First-principles data

Ca3Ga2Si3O12 (Ia-3d), temperature: 600, mass of: Ga, mass: 27.0; Boltzmann equation in r²SCAN, with Ga's mass set to 27; average phonon linewidth-to-frequency ratio at 600 K from the r2SCAN Boltzmann transport equation with the mass of one element modified 2.48 %; four-phonon scattering fraction for heat-carrying modes at 600 K from the Boltzmann transport equation with r2SCAN and an altered atomic mass for one element 7.8 %; mean free path Λ50 at which the normalized cumulative κ_lat reaches 0.5 (r²SCAN BTE, one element's mass modified, T = 600 K) 14.0 nm
TlUH2Cl8 (P-1); r²SCAN+rVV10; absolute difference between majority- and minority-spin VBM energies 0.86 eV; conduction band edge splitting ΔEc between spin channels 0.25 eV
FeRh4Zn2Sn (P4/mmm); DFT (LDA); average volume per atom 13.5 Å^3/atom
intermetallic Hf2Ta3Pt (R-3m); rev-vdW-DF2 (remark: without LO-TO splitting); top zone-centre optical mode 244 cm-1
Gd2Te2Se (R-3m); DFT (r2SCAN); shear modulus 13 GPa; Young's modulus 31 GPa
Hf2Fe2Ge2C (C2/m); DFT (r2SCAN); ωp 2.37 eV; root-mean-square Fermi velocity 3.34 ×10⁵ m/s; ρλ 31.6 ×10⁻¹⁶ Ω m²; lowest plasma frequency ωp 2.16 eV; max. plasma freq. 2.74 eV; ρ × λ (best axis) 25.0 ×10⁻¹⁶ Ω m²
yttrium hafnate pyrochlore; DFT (r2SCAN); magnetic moment 0.00 Bohr magnetons per atom
SnGe2O6(100) (C2/c), top layer O, then O and Ge, from the bulk band edges; DFT (r2SCAN); E_vac − E_VBM 8.05 eV
SrSiAs2 (I-42d); r²SCAN+rVV10; bulk-to-shear modulus ratio 2.27; longitudinal sound velocity vL 4.35 km/s; transverse acoustic velocity 2.29 km/s; average sound velocity 2.56 km/s; θD 261 K; glass limit of κ_lat 0.58 W/mK
PdAg2Sn4 (C2/m); hybrid DFT (HSE06); computed electronic band gap 0.00 eV
CaY2Se2S2 (P2/m); r²SCAN+rVV10 shifted to the HSE06 gap; computed absorption onset energy minus bandgap 0.80 eV; direct absorption onset at α = 10 μm⁻¹ 3.44 eV; 589 nm absorption coefficient due to k-conserving transitions 0.00 per μm; limiting efficiency of a 0.5-micrometre-thick solar cell based on the direct absorption spectrum 4.5 %
wurtzite cadmium(II) telluride(11-20), top layer CdTe, then CdTe; r²SCAN+rVV10; perpendicular relaxation of the outermost cadmium atoms away from the slab's central plane -0.61 Å; perpendicular relaxation of the outermost tellurium atoms away from the slab's central plane 0.21 Å
Li2Pb2CuB4O10 (C2/c); DFT (r2SCAN); bulk-to-shear modulus ratio 1.92; longitudinal sound velocity vL 4.60 km/s; transverse acoustic velocity 2.55 km/s; average sound velocity 2.84 km/s; θD 369 K; glass limit of κ_lat 1.0 W/mK
ordered In0.5Ga0.5N (I-42d); DFT (r2SCAN); computed electronic band gap 0.77 eV [measured: In0.5Ga0.5N (alloy, wurtzite, P63mc): band gap = 1.75 eV (film, 295 K, optical absorption)]
InGaN2(100) (Pmc21) [wurtzite (11-20)] with an YSi2(10-10) (P6/mmm) overlayer; r²SCAN+rVV10; shortest distance across the interface 1.76 Å; interface dipole Δ 0.861 eV
La2VPt3Ge4 (lanthanum vanadium platinum germanide) (P-4m2); DFT (r2SCAN); shear modulus 53.9 GPa; Young's modulus 142 GPa; transverse contraction ratio 0.31; density 10.2 g/cm³; bulk modulus B 127 GPa; universal anisotropy index A^U 0.25